{"compound": "film of Ta₂C(011̄1) [P3̄m1] on La(0001) [P6₃/mmc]", "method": "r²SCAN+rVV10", "work of separation per unit area [J m-2]": 2.57, "minimum interfacial distance [Å]": 2.68, "Φ(film) − Φ(substrate) [eV]": 1.22}
{"compound": "monolayer h-BN on V(110)", "method": "r²SCAN+rVV10", "rigid work of separation [J m-2]": 1.518, "equilibrium interlayer distance deq [Å]": 2.117, "WF of the contact [eV]": 4.853, "vacuum-level shift ΔE_vac upon sheet adsorption [eV]": -1.512}
{"compound": "W₅RuN₆", "space_group": "P6̄m2", "method": "HSE06", "D(E) averaged from about 0.4 eV below to about 0.4 eV above EF [states/eV per atom]": 0.384}
{"compound": "AuRhTe₂", "space_group": "R3̄m", "method": "r²SCAN+rVV10", "volume per atom [Å3/atom]": 26.5}
{"compound": "SrCu₂TiS₄", "space_group": "I222", "method": "r²SCAN shifted to the HSE06 gap", "static index of refraction (electronic only)": 2.72, "electronic part of the relative permittivity (εel)": 7.42, "refractive index at a wavelength of 589 nm": 3.06, "static electronic birefringence": 0.060, "589 nm birefringence": 0.299, "absorption threshold for vertical transitions at α = 1 μm⁻¹ [eV]": 1.30}
{"compound": "CdCN₃H₆I₃", "space_group": "Cc", "system": "mobile electrons", "method": "HSE06 + SOC", "maximum PF/τ at 300 K with a Seebeck coefficient of at least 100 μV/K in magnitude [×10¹⁰ W/(m K² s)]": 2.7, "maximum PF/τ at 600 K with a Seebeck coefficient of at least 100 μV/K in magnitude [×10¹⁰ W/(m K² s)]": 7.9, "maximum PF/τ at 900 K with a Seebeck coefficient of at least 100 μV/K in magnitude [×10¹⁰ W/(m K² s)]": 20}
{"compound": "BiOI/HfNCl van der Waals heterostructure", "method": "HSE06 with r²SCAN's spin-orbit shift", "theoretical energy gap of the bottom layer [eV]": 3.373, "theoretical energy gap of the top layer [eV]": 2.015}
{"compound": "Y₂PtSe", "space_group": "Cmcm", "method": "optB86b-vdW", "magnetic moment per atom [μB per atom]": 0.00}
{"compound": "CaFe2O4-type magnesium aluminate", "system": "Li_{Mg} center", "method": "r²SCAN with HSE06 band edges", "remark": "further charges may be stable", "zero-phonon energy for electron capture at a centre of charge 0 [eV]": 5.77, "structural relaxation energy after a defect of charge 0 captures an electron [eV]": 1.80, "mean energy of the phonons coupled to electron capture by a center of charge 0 [meV]": 75, "lower bound to the Huang-Rhys S factor for electron capture at a centre in charge state 0": 23.9, "configuration-coordinate crossing-point barrier for electron capture by the 0 charge state [eV]": 2.19, "peak emission energy Eem for electron capture at charge 0 (if radiative) [eV]": 3.97}
{"compound": "CsAgPSe3", "space_group": "P21/c", "method": "r2SCAN", "a-axis lattice constant [Å]": 6.864, "unit-cell parameter b [Å]": 12.66, "unit-cell parameter c [Å]": 10.44, "β (conventional cell) [deg]": 125.0, "lab value": "a = 6.807, b = 12.517 Å (single crystal, 296 K, single-crystal X-ray diffraction, on the paper's own axes)"}
{"compound": "P63/mmc Ti2AlN(0001) on Pnna GeAsSe(001)", "method": "r²SCAN+rVV10", "minimum interfacial distance [Å]": 2.43, "interface dipole potential [eV]": -0.0479}
{"compound": "Pd6Pt3Cu", "space_group": "P21/m", "method": "r2SCAN", "magnetic moment per atom [μB per atom]": 0.20}